First-principles data

Q: What does HSE06 hybrid DFT give for lithium tetrachlorozincate (Li2ZnCl4) (space group No. 227)?
A: The computed band gap is 5.82 eV.

Task: estimate the MACE-MPA-0 (machine-learned potential) result for MgCuO2 (space group No. 38).
Answer: shear modulus (Hill average) 43.21 GPa, Young's modulus (Hill average) 114.1 GPa and highest zone-centre vibration of the computed cell 534.9 cm⁻¹

Task: estimate the GLLB-SC result for InAl2N3 (space group No. 156).
Answer: computed smallest direct gap 2.351 eV

Task: estimate the r2SCAN meta-GGA result for HfVCSi (space group No. 123).
Answer: volume 14.1 Å³ per atom

Task: estimate the r2SCAN meta-GGA result for anti-K2NiF4-type Sr4P2O.
Answer: formation energy -1.78 eV per atom

Q: What does r2SCAN meta-GGA give for hexagonal rhenium diboride (space group No. 194)?
A: The density of states within about 0.2 eV of the Fermi level is 0.196 states/eV per atom.

Q: What does DFT (PBE) give for Ti9Rh7 (space group No. 221)?
A: The volume is 15.1 Å³ per atom.

Task: estimate the r2SCAN, averaged at 300 K result for CsV2SbO8 (space group No. 14).
Answer: mean hole mass 6.64 mₑ

Task: estimate the r2SCAN+rVV10 result for IrSeBr (space group No. 216).
Answer: volume 24.2 Å³ per atom

Q: What does DFT (PBE) give for Cs2CeCl6 (space group Fm-3m)?
A: The density is 3.10 g/cm³, the energy above competing phases is -108 meV/atom and the cohesive energy is 3.70 eV/atom.

Task: estimate the r2SCAN meta-GGA result for Sr3AlHO4 (space group I4/mcm).
Answer: volume 14.1 Å³ per atom

Task: estimate the DFT (PBEsol) result for Ti5VGa2 (space group No. 6).
Answer: magnetic moment 0.00 μB per atom

When NaI (Fm-3m) at ambient pressure is measured, the bulk modulus is 14.87 GPa (298 K, isothermal).
Q: What does DFT (PBEsol) give for rock-salt sodium iodide (at 2 GPa)?
A: The bulk modulus is 27 GPa.

Q: What does r2SCAN meta-GGA give for Zn4B6O13 (space group No. 217)?
A: The electronic permittivity is 3.11.

Task: estimate the r2SCAN meta-GGA result for Zr4H (space group No. 221).
Answer: volume 18.9 Å³ per atom

Q: What does r2SCAN meta-GGA give for La3Pd3In3H2 (space group No. 189) (no spin)?
A: The formation energy is -0.79 eV per atom.

Q: What does r2SCAN+rVV10 give for BiIn2Te2 (space group No. 166)?
A: The bulk modulus is 25 GPa.

Measurements on unstrained BaS3 (P21212) find a volume of 24.16 Å³/atom (diffraction).
Task: estimate the PET-OMat-S (machine-learned potential) result for barium trisulfide (BaS3) (space group No. 113) (-2% biaxial strain in the (110) plane).
Answer: volume 25.0 Å³ per atom

Task: estimate the PET-OMat-S (machine-learned potential) result for zinc silicon nitride (ZnSiN2) (space group No. 166).
Answer: lowest optical phonon at the zone centre (negative if imaginary) 85.46 cm⁻¹

Q: What does phonons alone in PBEsol, at 300 K give for LiMgSi (space group No. 216)?
A: The mean free path of electrons at 300 K is 7.0 nm.

Q: What does r2SCAN meta-GGA give for wurtzstannite Cu2MnGeSe4?
A: The magnetic moment is 0.00 μB per atom.

Task: estimate the r2SCAN+U result for lithium vanadium pyrophosphate (LiVP2O7) (space group No. 4).
Answer: shear modulus 49 GPa and Young's modulus 119 GPa

Task: estimate the PET-MAD-S 1.6 (machine-learned potential) result for ScInAlN3 (space group P3m1) (remark: without LO-TO splitting).
Answer: highest zone-center phonon 714 cm⁻¹

Task: estimate the DFT (PBEsol) result for Ga3AlP4 (space group No. 115) (on the lattice of Ga3AlAs4).
Answer: mean distance to the nearest neighbour 2.453 Å and mean distance from the P site to its 4 nearest neighbours 2.454 Å